Calculated properties

HSE06 predicts that EuLi$_2$GeO$_4$ in #121 has a calculated band-gap energy of 2.04 eV.

r²SCAN+U+rVV10 gives FeSeF$_7$ in #4 a calculated band-gap energy of 3.46 eV.

PBEsol gives ordered Ta$_{0.5}$Nb$_{0.5}$W in #216 a calculated band-gap energy of 0.00 eV.

r2SCAN predicts that RuSc$_3$C$_4$ in #71 has a calculated band-gap energy of 0.00 eV.

PBEsol predicts that Sn$_2$BaCs$_2$Te$_4$ in #12 has a calculated band-gap energy of 0.64 eV.

PBEsol gives the ordered NiGa$_{0.8}$Al$_{0.2}$ (110) surface in #123 (film 6.1 angstroms in thickness) a calculated band-gap energy of 0.00 eV.

HSE06 gives Cu$_2$CeSrSi$_2$ in #164 a calculated band-gap energy of 0.11 eV.

HSE03 predicts that Al$_2$Mo in #10 (using the TiAl$_2$ cell parameters) has a calculated band-gap energy of 0.00 eV. In the lab, unstrained Al2Mo (phase not stated) shows a band gap of 0 eV (metallic, no gap).

r²SCAN+rVV10 predicts that NaMnScTe3 in Cmcm has a calculated band-gap energy of 1.29 eV.

B3PW91 predicts that TlCdAs$_3$O$_6$ in #146 has a calculated band-gap energy of 4.00 eV.

SCAN predicts that Mo$_5$Ta in #12 has a calculated band-gap energy of 0.00 eV.

r2SCAN gives WIn$_6$O$_{12}$ in #148 (+3.6% strain applied along the [0001] axis) a calculated band-gap energy of 2.50 eV.

HSE03 predicts that tin(IV) selenide (SnSe$_2$) in #166 (+1% strain applied along the [11-20] axis) has a calculated band-gap energy of 0.92 eV. When unstrained SnSe2 (P-3m1) is measured, the band gap is 1.2 eV (300 K, optical absorption).

r2SCAN gives MgB$_2$C$_2$ in #58 a calculated band-gap energy of 1.58 eV.

LDA gives La4NiO8 in Cmmm (+1% uniaxial strain along [001]) a calculated band-gap energy of 0.60 eV.

r²SCAN+U predicts that RbNiC$_2$O$_6$ in #15 has a calculated band-gap energy of 0.00 eV.